Simulation summary

Within r²SCAN, Ca7Pt2Ag2 intermetallic [Imm2] is found to have a volume of 28.0 Å³ per atom.
Pt4NiCu5 intermetallic [P4/mmm] (-1% equibiaxial strain in (001)) was studied in PBEsol, where its volume equals 12.8 Å³ per atom.
Cs2MnF5 [P4/mmm] was studied in r2SCAN+U, where its volume equals 21.7 Å³ per atom.
Within TPSSh, Te [P3121] (+1.2% uniaxial strain along [0001]) is found to have a volume of 35.0 Å³ per atom. Experimentally, unstrained Te (P3121) has a volume of 34.00 Å³/atom (diffraction).
Within r2SCAN+rVV10, RuNb3C2N2 [P3m1] is found to have a volume of 10.9 Å³ per atom.
Within LAK, HfPd4Al3 intermetallic [R-3m] is found to have a volume of 15.9 Å³ per atom.
SrAgF4 (strontium silver fluoride) [I4/mcm] was studied in HSEsol, where its volume equals 15.1 Å³ per atom.
CaZnO2 [P3121] was studied in PBEsol, where its volume equals 13.6 Å³ per atom.
Sc2Mg2PtAuZn2 [P-4m2] was studied in r²SCAN, where its volume equals 17.4 Å³ per atom.
L12 Ni3Si was studied in GFN1-xTB (tight binding), where its volume equals 12.7 Å³ per atom.
CsH4F5 [I4_1/a] was studied in r²SCAN, where its volume equals 15.5 Å³ per atom.
Ir3Zn22 [C2/m] was studied in r²SCAN, where its volume equals 14.5 Å³ per atom.
AgHg2GaSe4 (silver mercury gallium selenide) [I-42m] was studied in r2SCAN+rVV10, where its volume equals 26.7 Å³ per atom.
Nb5W4Co intermetallic [P4/mmm] (+3% equibiaxial strain in (100)) was studied in PBEsol (remark: not the ground state; doubtful), where its volume equals 16.5 Å³ per atom.
CaAgSeCl [R-3m] (-1.5% equibiaxial strain in (0001)) was studied in optB88-vdW, where its volume equals 24.1 Å³ per atom.
CsMg(BF4)3 [R3c] was studied in r²SCAN, where its volume equals 14.2 Å³ per atom.
Within r²SCAN, CuTa2W5 intermetallic [Pm] is found to have a volume of 15.9 Å³ per atom.
Within r²SCAN, Ir5NiSe8 (iridium nickel selenide) [F-43m] is found to have a volume of 19.4 Å³ per atom.
Rb2CuBrCl3 [Aea2] was studied in r2SCAN+U+rVV10, where its volume equals 28.7 Å³ per atom.
ScInAl2N4 (scandium indium aluminum nitride) [C2/m] (at 2 gigapascals) was studied in r²SCAN, where its volume equals 10.1 Å³ per atom.
Rb3GaF6 [P21/c] was studied in r²SCAN, where its volume equals 18.1 Å³ per atom.
Within rigid-ion Morse (force field), Zn2GeO4 [R-3] (-2% uniaxial strain along [0001]) is found to have a volume of 13.1 Å³ per atom. Experiment gives unstrained Zn2GeO4 (R-3) a volume of 13.41 Å³/atom (diffraction).
Cu3Ta13 [Amm2] was studied in PET-MAD-S 1.6 (machine-learned potential), where its volume equals 16.9 Å³ per atom.
B2NAs [I-42d] was studied in WC, where its volume equals 9.3 Å³ per atom.
Zr2SnSe5Te [Cm] was studied in rVV10, where its volume equals 27.9 Å³ per atom.
RhVO4 (rhodium vanadium oxide) [I4_1md] was studied in PBEsol, where its volume equals 10.0 Å³ per atom.
RuCuAl4 intermetallic [C2/m] was studied in HSE12s, where its volume equals 13.9 Å³ per atom.
Within r²SCAN, HfZr2Ni3PdAs4 [Pm] is found to have a volume of 16.5 Å³ per atom.
Rb3As2Cl9 [P63/mmc] was studied in r²SCAN, where its volume equals 28.8 Å³ per atom.
Within r²SCAN, Sn3(AsO4)F3 [R3] is found to have a volume of 18.4 Å³ per atom.
Within PBEsol, Ga2Al3P5 (gallium aluminum phosphide) [R3m] is found to have a volume of 20.3 Å³ per atom.
Within r²SCAN, K2ZnO2 [Ibam] is found to have a volume of 16.7 Å³ per atom.